Task: estimate the HSE06+BSE result for Cs2NaSbO4 (I-4) (at 0.5 GPa).
Answer: binding energy E$_{b}$ of the lowest-energy direct exciton 1.402 eV, first bright exciton energy E$_{X}$ 3.776 eV and 589 nm refractive index with excitonic contributions included 1.846

Task: estimate the HSE06+BSE result for Na$_{2}$O$_{4}$U (I4/mmm, No. 139) (remark: doubtful).
Answer: binding energy E$_{b}$ of the lowest-energy direct exciton 1.937 eV and first bright exciton energy E$_{X}$ 3.321 eV

Task: estimate the HSE06+BSE result for BaHfO$_{8}$V$_{2}$ (P-3m1, No. 164).
Answer: binding energy E$_{b}$ of the lowest-energy direct exciton 1.328 eV, first bright exciton energy E$_{X}$ 3.357 eV and 589 nm refractive index with excitonic contributions included 2.046

Task: estimate the HSE06+BSE result for hexagonal La2O3 (P-3m1) (-3% uniaxial strain along [11-20]) (remark: doubtful).
Answer: binding energy E$_{b}$ of the lowest-energy direct exciton 0.500 eV and 589 nm refractive index with excitonic contributions included 2.190
As measured, unstrained La2O3 (P-3m1) has a refractive index of 1.89 (at 2000 nm).

Q: What does HSE06+BSE give for B$_{2}$O$_{4}$Sr (Cccm, No. 66)?
A: The binding energy E$_{b}$ of the lowest-energy direct exciton is 0.902 eV, the 589 nm reflectivity is 7.104 % and the index of refraction n for 589 nm light is 1.727.
Experiment gives B2O4Sr (Pbcn) a refractive index of 1.65 (powder, at 589 nm, middle principal value, grain immersion).

Q: What does G0W0+BSE give for Hf$_{2}$O$_{8}$TiZr (Immm, No. 71)?
A: The binding energy E$_{b}$ of the lowest-energy direct exciton is 0.684 eV and the 589 nm refractive index with excitonic contributions included is 2.215.

Q: What does HSE06+BSE give for Hf2SnS4Se2 (P3m1)?
A: The binding energy E$_{b}$ of the lowest-energy direct exciton is 0.250 eV.

Task: estimate the HSE06+BSE result for BaO$_{8}$SSeSr (P3m1, No. 156).
Answer: binding energy E$_{b}$ of the lowest-energy direct exciton 2.276 eV and 589 nm refractive index with excitonic contributions included 1.663

Q: What does HSE06+BSE give for C$_{3}$O$_{8}$Si (C2, No. 5)?
A: The binding energy E$_{b}$ of the lowest-energy direct exciton is 1.712 eV, the first bright exciton energy E$_{X}$ is 7.958 eV and the 589 nm refractive index with excitonic contributions included is 1.773.

Q: What does G0W0+BSE give for SiCl4 (I-43m) (at 1.5 GPa)?
A: The binding energy E$_{b}$ of the lowest-energy direct exciton is 2.353 eV, the first bright exciton energy E$_{X}$ is 8.052 eV and the 589 nm refractive index with excitonic contributions included is 1.634.

Task: estimate the HSE06+BSE result for C$_{4}$H$_{10}$N$_{4}$O$_{2}$ (P2$_{1}$/c, No. 14).
Answer: binding energy E$_{b}$ of the lowest-energy direct exciton 1.462 eV, first bright exciton energy E$_{X}$ 4.634 eV and 589 nm refractive index with excitonic contributions included 1.733

Q: What does HSE06+BSE give for F$_{2}$TeTh (Pmmn, No. 59) (remark: doubtful)?
A: The binding energy E$_{b}$ of the lowest-energy direct exciton is 0.287 eV.

Task: estimate the HSE06+BSE result for Na2PdH6 (Fm-3m).
Answer: binding energy E$_{b}$ of the lowest-energy direct exciton 0.778 eV, first bright exciton energy E$_{X}$ 4.204 eV and 589 nm refractive index with excitonic contributions included 2.189

Task: estimate the HSE06+BSE result for F$_{6}$Rb$_{3}$Sb (R3, No. 146) (+1% biaxial strain in the (0001) plane).
Answer: binding energy E$_{b}$ of the lowest-energy direct exciton 1.912 eV, first bright exciton energy E$_{X}$ 3.829 eV and 589 nm refractive index with excitonic contributions included 1.645

Task: estimate the HSE06+BSE result for bromellite (BeO) (-3.6% uniaxial strain along [1-100], other dimensions held).
Answer: binding energy E$_{b}$ of the lowest-energy direct exciton 0.663 eV, first bright exciton energy E$_{X}$ 9.223 eV and 589 nm refractive index with excitonic contributions included 1.788
In the lab, unstrained BeO (P63mc) shows a refractive index of 1.724 (at 589 nm). In the lab, unstrained BeO (wurtzite, P63mc) shows an exciton binding energy of 0.175 eV.

Q: What does HSE06+BSE give for InKMo$_{2}$O$_{8}$ (P-3m1, No. 164) (on the lattice of RbInMo2O8)?
A: The binding energy E$_{b}$ of the lowest-energy direct exciton is 2.481 eV, the first bright exciton energy E$_{X}$ is 3.926 eV and the 589 nm refractive index with excitonic contributions included is 1.800.

Task: estimate the HSE06+BSE result for C$_{2}$H$_{12}$Ga$_{2}$N$_{2}$ (P2$_{1}$/c, No. 14).
Answer: binding energy E$_{b}$ of the lowest-energy direct exciton 1.280 eV, first bright exciton energy E$_{X}$ 4.960 eV and 589 nm refractive index with excitonic contributions included 1.811

Q: What does HSE06+BSE give for CS2 (P42/mnm)?
A: The binding energy E$_{b}$ of the lowest-energy direct exciton is 2.851 eV and the first bright exciton energy E$_{X}$ is 3.377 eV.

Q: What does HSE06+BSE give for C$_{4}$H$_{6}$ (C2/m, No. 12) (-2.25% biaxial strain in the (001) plane)?
A: The binding energy E$_{b}$ of the lowest-energy direct exciton is 2.090 eV, the first bright exciton energy E$_{X}$ is 4.332 eV and the 589 nm refractive index with excitonic contributions included is 1.756.

Q: What does G0W0+BSE give for vacancy-ordered double perovskite Rb2SnCl6 (Fm-3m) (+1% uniaxial strain along [001])?
A: The binding energy E$_{b}$ of the lowest-energy direct exciton is 1.368 eV and the 589 nm refractive index with excitonic contributions included is 1.696.
Experiment gives unstrained Rb2SnCl6 (Fm-3m) a refractive index of 1.658 (at 589 nm).

Task: estimate the HSE06+BSE result for F$_{6}$PTl (R-3m, No. 166) (+1.6% biaxial strain in the (0001) plane).
Answer: binding energy E$_{b}$ of the lowest-energy direct exciton 1.560 eV, first bright exciton energy E$_{X}$ 6.083 eV and 589 nm refractive index with excitonic contributions included 1.641

Q: What does HSE06+BSE give for O$_{3}$ScY (R3c, No. 161)?
A: The binding energy E$_{b}$ of the lowest-energy direct exciton is 0.779 eV, the first bright exciton energy E$_{X}$ is 5.617 eV and the 589 nm refractive index with excitonic contributions included is 2.125.

Q: What does HSE06+BSE give for CaLaO$_{6}$SrTa (Cm, No. 8) (remark: doubtful)?
A: The binding energy E$_{b}$ of the lowest-energy direct exciton is 0.693 eV and the 589 nm refractive index with excitonic contributions included is 2.137.

Task: estimate the G0W0+BSE result for AlF$_{6}$K$_{3}$ (I4/mmm, No. 139).
Answer: binding energy E$_{b}$ of the lowest-energy direct exciton 1.706 eV and 589 nm refractive index with excitonic contributions included 1.359
Experiment gives AlF6K3 (I41/a) a refractive index of 1.377 (at 589 nm).

Task: estimate the HSE06+BSE result for CF$_{2}$N$_{2}$Sr$_{2}$ (P-3m1, No. 164) (+1% uniaxial strain along [1-100], other dimensions held).
Answer: binding energy E$_{b}$ of the lowest-energy direct exciton 1.335 eV and 589 nm refractive index with excitonic contributions included 1.675

Task: estimate the HSE06+BSE result for Xe (P63/mmc) (-3.6% biaxial strain in the (0001) plane).
Answer: binding energy E$_{b}$ of the lowest-energy direct exciton 1.377 eV, first bright exciton energy E$_{X}$ 5.969 eV and 589 nm refractive index with excitonic contributions included 1.604
Experimentally, unstrained Xe (solid, Fm-3m) has an exciton binding energy of 1 eV (Γ(3/2) exciton series, VUV absorption exciton series) and a refractive index of 1.49 (40 K).

Q: What does HSE06+BSE give for Ba$_{2}$Cl$_{2}$O$_{2}$Zn (C2/m, No. 12)?
A: The binding energy E$_{b}$ of the lowest-energy direct exciton is 1.122 eV, the first bright exciton energy E$_{X}$ is 5.103 eV and the 589 nm refractive index with excitonic contributions included is 1.979.

Q: What does HSE06+BSE give for HfO$_{4}$Si (I4$_{1}$/amd, No. 141) (at 15 GPa)?
A: The binding energy E$_{b}$ of the lowest-energy direct exciton is 1.004 eV, the first bright exciton energy E$_{X}$ is 6.570 eV and the 589 nm refractive index with excitonic contributions included is 2.049.

Task: estimate the HSE06+BSE result for O$_{2}$Si (P2$_{1}$2$_{1}$2$_{1}$, No. 19).
Answer: binding energy E$_{b}$ of the lowest-energy direct exciton 1.276 eV and 589 nm refractive index with excitonic contributions included 1.557
Experiment gives O2Si (amorphous) a refractive index of 1.46 (infrared). Experiment gives O2Si (α-quartz, P3121) an exciton binding energy of 0.6 eV (single crystal, approximate, absorption edge minus first exciton peak).

Task: estimate the HSE06+BSE result for Kr (P63/mmc).
Answer: binding energy E$_{b}$ of the lowest-energy direct exciton 2.016 eV, first bright exciton energy E$_{X}$ 6.629 eV and 589 nm refractive index with excitonic contributions included 1.450
Experiment gives Kr (solid, Fm-3m) an exciton binding energy of 1.5 eV (single crystal, n=1 Frenkel exciton) and a refractive index of 1.346 (at 546.1 nm, solid at the triple point).

Task: estimate the HSE06+BSE result for a free-standing 2D crystal of MoSSe (Pmma, No. 51) (1 layer).
Answer: binding energy E$_{b}$ of the lowest-energy direct exciton 0.518 eV and first bright exciton energy E$_{X}$ 1.608 eV

Q: What does HSE06+BSE give for cubic perovskite potassium zinc fluoride?
A: The binding energy E$_{b}$ of the lowest-energy direct exciton is 1.129 eV and the 589 nm refractive index with excitonic contributions included is 1.551.
When it is measured, the refractive index is 1.53 (at 589 nm).